CsCl-type CsBr (Pm-3m): theory against experiment

C11. Experiment gives 30 GPa (300 K). Calculations give 31.9 GPa with HSEsol, 28.5 GPa with PBE0, 26.86 GPa with DFT-PBE, 30 GPa with MS2, 29.67 GPa with PET-MAD-S 1.6 (machine-learned potential), 36.8 GPa with DFT (LDA), 32.1 GPa with r²SCAN+D3, 31.2 GPa with DFT-PBEsol, 27 GPa with AM05, 30.64 GPa with DFT-r2SCAN, 28.4 GPa with DFT-HSE06, 32.3 GPa with optB86b-vdW, 31.2 GPa with vdW-DF-cx and 27.9 GPa with revTPSS.

Poisson's ratio. Experiment gives 0.262 (polycrystal, 260 K, Hill average computed from single-crystal elastic constants) and 0.266 (polycrystal, 293 K, Hill average computed from single-crystal elastic constants). Calculations give 0.273 with DFT-PBE, 0.258 with DFT (LDA), 0.243 with vdW-DF3-opt2, 0.242 with rev-vdW-DF2, 0.26 with PBE0, 0.316 with RPBE, 0.248 with r²SCAN+D4, 0.224 with vdW-DF-cx, 0.261 with rVV10, 0.268 with vdW-DF2, 0.248 with DFT-r2SCAN, 0.254 with PET-OMAD-S (machine-learned potential), 0.25 with DFT-PBEsol and 0.249 with r²SCAN0.

Debye temperature. Measurements give 149 K (CsCl structure, 298 K, from elastic constants, from room-temperature elastic constants), 148.8 K (from elastic constants, elastic constants at 4.2 K) and 136 K (from elastic constants). Calculations give 144 K with r²SCAN+D4, 140.7 K with DFT-PBEsol, 148 K with vdW-DF-cx, 143 K with SCAN, 119.6 K with DFT-PBE, 126 K with DFT-HSE06, 141.5 K with DFT-r2SCAN, 135 K with vdW-DF2, 158 K with DFT (LDA), 112 K with B3LYP, 94.9 K with BLYP, 136 K with MS2, 142 K with r²SCAN0 and 127 K with PBE0.

Melting point. In the lab it is 636 °C, or 909 K (approximate) and 908 K (evaluated literature value). Calculations give 734 K with DFT-r2SCAN.

Thermal expansion at 300 K. Measurements give 47 10⁻⁶/K (300 K), 47.1 10⁻⁶/K (283 K), 47.9 10⁻⁶/K (293 to 323 K) and 47.2 10⁻⁶/K (single crystal). Calculations give 37.13 10⁻⁶/K with DFT (LDA), 44.96 10⁻⁶/K with DFT-r2SCAN, 49.94 10⁻⁶/K with DFT-PBEsol and 52.04 10⁻⁶/K with PET-OMAD-S (machine-learned potential).

Lattice thermal conductivity at 300 K. Experiment gives 0.94 W/(m K) (thermal conductivity, 300 K), 0.962 W/(m K) (thermal conductivity, 298 K) and 0.81 W/(m K) (thermal conductivity, 323 K). Calculations give 1.2 W/(m K) with r²SCAN+rVV10.

TO phonon. Measurements give 9.2 meV, or 74.2 cm⁻¹, 73.26 cm⁻¹ (300 K) and 73 cm⁻¹ (CsCl type, infrared reflectivity oscillator fit). Calculations give 59.2 cm⁻¹ with DFT-HSE06, 68.7 cm⁻¹ with DFT-PBEsol, 71 cm⁻¹ with PET-MAD, harmonic, on a structure that the potential relaxed and DFT didn't, 43.9 cm⁻¹ with BLYP, 55.3 cm⁻¹ with AM05, 64.3 cm⁻¹ with revTPSS, 69 cm⁻¹ with DFT-r2SCAN, 81.6 cm⁻¹ with DFT (LDA), 54.9 cm⁻¹ with DFT-PBE, 74.2 cm⁻¹ with rev-vdW-DF2, 60 cm⁻¹ with PBE0, 75.5 cm⁻¹ with optB88-vdW, 54.6 cm⁻¹ with PET-OMat, harmonic, on a structure that the potential relaxed and DFT didn't and 70.1 cm⁻¹ with r²SCAN0.

Grüneisen parameter at 300 K. In the lab it is 2 (CsCl structure, high-temperature limit), 2.008 (CsCl type, single crystal, 286 K, ultrasonic pulse), 1.93 (CsCl structure, 298 K, thermal expansion data) and 1.9 (CsCl structure, low-temperature limit (T to 0 K)). Calculations give 2.052 with DFT (LDA), 2.231 with PET-OMAD-S (machine-learned potential), 2.07 with DFT-r2SCAN and 2.22 with DFT-PBEsol.

Shear modulus. Measurements give 8.9 GPa (298 K, Hill average of single-crystal elastic constants, ultrasonic). Calculations give 7.42 GPa with DFT-HSE06, 10.64 GPa with WC, 7.59 GPa with PBE0, 4.5 GPa with BLYP, 8.8 GPa with MS2, 9.44 GPa with DFT-r2SCAN, 8.78 GPa with PBE+D3(BJ), 10.6 GPa with vdW-DF-cx, 10.8 GPa with HSE06+D3, 12.21 GPa with DFT (LDA), 5.66 GPa with B3LYP, 9.51 GPa with DFT-PBEsol, 6.61 GPa with DFT-PBE and 9.7 GPa with HSEsol.

Entropy at 300 K. Measurements give 113 J/(mol K) (standard entropy, 298 K), 113.1 J/(mol K) (standard entropy, 298 K) and 27.1 cal/(mol K) (standard entropy, CsCl type, 298 K). Calculations give 115.2 J/(K mol CsBr) with PET-OMAD-S (machine-learned potential), 114.2 J/(K mol CsBr) with DFT-PBEsol, 108.3 J/(K mol CsBr) with DFT (LDA) and 113.8 J/(K mol CsBr) with DFT-r2SCAN.